V2CuC (space group R-3m) was studied in r2SCAN+SOC, where its formation enthalpy equals -0.30 eV per atom.

SrEuH2Cl2 (space group P4mm) was studied in DFT (r2SCAN), where its formation enthalpy equals -1.80 eV per atom.

SrMgAg2 (space group P63/mmc) was studied in r2SCAN+rVV10, where its formation enthalpy equals -0.20 eV per atom.

ErO3Pr (space group Pnma) was studied in DFT (r2SCAN), where its formation enthalpy equals -3.76 eV per atom.

Within AM05, GePt3S4 (space group Pmm2) (remark: doubtful: it includes the strain energy of another functional's geometry) is found to have a formation enthalpy of -0.01 eV per atom.

NbO4Zr (space group P21/c) was studied in DFT (r2SCAN), where its formation enthalpy equals -3.17 eV per atom.

AsBeGaTe (space group R3m) was studied in r2SCAN+rVV10, where its formation enthalpy equals -0.43 eV per atom.

Measurements on Cu3Pt (Pm-3m) find a formation enthalpy of -43.2 kJ/mol. Cu3Pt (space group I4/mmm) was studied in DFT (r2SCAN), where its formation enthalpy equals -0.16 eV per atom.